DFT results

Formula & Space group & Case & Method & Result & experimental value \\
\hline
C$_2$H$_6$N$_{10}$S$_2$ & P$\bar{1}$ & pressure: 4.5 GPa & r²SCAN+D3(BJ) & mean atomic volume 9.0 A^3/atom & - \\
LaRh$_2$B$_2$ & I4/mmm & - & r²SCAN & shear modulus μ 78.9 GPa; Young's modulus E 198 GPa; Poisson's coefficient ν 0.25; volumetric mass density 7.93 g cm⁻³; bulk modulus of elasticity 125 GPa; universal anisotropy factor A$_U$ 1.0 & - \\
beta′-MoO$_3$ & P2$_1$/c & biaxially strained by +2% in the (001) plane & r²SCAN & lowest zone-centre optic mode frequency (negative when imaginary) 24.54 cm-1; mean clamped-ion dielectric constant 5.255; static refractive index n(0) averaged over directions 2.292 & unstrained MoO3 (Pnma): electronic permittivity = 5.7, refractive index = 2.3 \\
MgTi$_3$N$_4$ (1 0 0) & I4/mmm & - & r²SCAN & E$_{ads}$ of CH$_3$ (r2SCAN) 0.85 eV & - \\
Sr$_2$Pd$_2$Sb & C2/c & - & r²SCAN+rVV10 & number of electrons in occupied 4d states per Pd atom 9.6; occupied Pd 4d band centre relative to E$_F$ -2.73 eV; number of electrons in occupied 5s states per Sb atom 1.7; occupied Sb 5s band centre relative to E$_F$ -9.56 eV; number of electrons in occupied 5p states per Sb atom 4.2; occupied Sb 5p band centre relative to E$_F$ -2.83 eV & - \\
YAgSn$_2$S$_4$ & P2/m & - & r²SCAN & mean atomic volume 23.1 A^3/atom & - \\
RbBe$_2$(BO$_3$)F$_2$ & R$\bar{3}$c & electrons as charge carriers & r²SCAN + SOC & (S²σ/τ)_max at room temperature 3.1 ×10¹⁰ W/(m K² s); (S²σ/τ)_max at T = 600 K 9.5 ×10¹⁰ W/(m K² s); (S²σ/τ)_max at T = 900 K 17 ×10¹⁰ W/(m K² s) & - \\
Zn$_2$Sn$_2$SiO$_8$ & C2/m & - & PBEsol+D3(BJ) & ΔH$_f$ -1.72 eV per atom & - \\
CsMnSb & P4/nmm & - & HSE & calculated direct band gap 1.433 eV; highest spin magnetic moment among all atomic sites 4.309 Bohr magnetons & ordered moment = 4.31 μB (for Mn, at 10 K, by neutron diffraction) \\
InSe (0001) [R3m] on MoS$_2$ (0001) [P6$_3$/mmc] & - & - & r²SCAN+rVV10 with HSE06 band edges & valence-band offset (InSe minus MoS$_2$) 0.02 eV; conduction-band offset (InSe minus MoS$_2$) -0.30 eV & - \\
NbAg$_2$Zn$_3$ & P4/mmm & - & r²SCAN & elastic stiffness C11 206 GPa; elastic stiffness C12 66.0 GPa; elastic stiffness C13 102 GPa; elastic stiffness C33 138 GPa; elastic stiffness C44 69.0 GPa; elastic stiffness C66 18.0 GPa & - \\
NaTm(SO$_4$)$_2$ & P2$_1$/m & - & r²SCAN shifted to the HSE06 gap & long-wavelength limit of the optical refractive index n$_∞$ 1.62; electronic contribution to the dielectric constant 2.63; refractive index n (λ = 589 nm) 1.63; zero-frequency electronic birefringence Δn(0) 0.053; Δn at 589 nm 0.055; V$_d$ 79 & - \\